DFT results

ZnBe3Se4 (#121) / DD-r2SCANH with spin-orbit coupling / theoretical Eg 3.91 eV
AlB3P2As2 (#156), biaxial ε∥ = +1%, (0001) plane / DFT-r2SCAN (remark: without LO-TO splitting) / highest phonon wavenumber at q = 0 (without LO–TO splitting) 744 1/cm
BeAlSbTe (#160), temperature: 300 / Boltzmann equation in PET-MAD, on a structure that the potential relaxed and DFT didn't / ratio of coherences' conductivity κC to total lattice thermal conductivity at 300 K (Boltzmann equation, machine-learned force field) 0.31 % / relative contribution of four-phonon processes to the scattering of heat-carrying modes at 300 K, from the Boltzmann transport equation with a machine-learned potential 15.1 % / phonon mean-free-path at a normalised accumulated thermal conductivity of 0.5 at 300 K (Peierls–Boltzmann equation, ML interatomic potential) 127.5 nm / 300 K lattice thermal conductivity (LTC) along a from the Peierls–Boltzmann equation using a machine-learned potential 29.35 W/m-K / lattice thermal conductivity κb at 300 K from BTE calculations with an ML potential 29.35 W/m-K / phonon thermal conductivity along the c axis at 300 K from the BTE with an ML potential 35.12 W/m-K
K3Al2GaSb3H3 (#8) / DFT-r2SCAN / ⟨ε∞⟩ 6.548 / static refractive index n(0) averaged over directions 2.559
cubic SiC2N4(110)/cubic GaN(110) stack / r2SCAN+rVV10 / ideal work of separation 0.577 J m⁻² / shortest interfacial contact distance 1.37 Å / interface dipole -0.902 eV
AgBiCr4O14 (#79) / DFT-HSE06 / theoretical Eg 3.18 eV
Sr2RuZnO6 (#87) / DFT-r2SCAN / lowest optical phonon frequency at Γ (imaginary shown as negative) 50.90 1/cm
CaMg5Sn2 (#71) / DFT-r2SCAN / enthalpy of formation -0.26 eV atom⁻¹
(10-1)-oriented Ba2SnTe2S2 surface (#11), Ba termination above Te / r2SCAN+rVV10 / outward relaxation of surface Ba atoms relative to the slab center -0.25 Å
YNbRu2 (Fm-3m) / DFT-r2SCAN / dip position in the reflection spectrum 430 nm / R at the reflectance dip 49 %
SiH4 (#217), biaxial ε∥ = -2.4%, (111) plane / r2SCAN+D3(BJ) (remark: doubtful) / electron effective mass m* 0.81 mₑ
AgSnO(PO4) (#15), H_i, atomic chemical potentials pinned by the products of host decomposition / r2SCAN with HSE06 band edges (remark: further charges may be stable) / formation energy ΔEf with the Fermi level at the center of the bandgap 1.08 eV
NaCl-type CdS, biaxial ε∥ = +2%, (111) plane / SCAN0 / theoretical min. direct gap 3.382 eV; vs observed: unstrained CdS (P63mc): band gap = 2.42 eV
β-Y2Si2O7 (#12) / r2SCAN with spin–orbit coupling / energy separation of the spin-split valence bands 0.00 meV / VB spin-splitting coefficient α 0.00 eV Å / conduction-band spin splitting 0.00 meV / conduction-band spin-splitting coefficient α 0.00 eV Å
antifluorite Mg2Ge (Fm-3m) / DFT-HSE06 / theoretical Eg 0.51 eV; vs observed: band gap = 0.57 eV (CaF2 type, indirect, optical)
CdAlBiTe (#31) / DFT-HSE06 / theoretical Eg 0.71 eV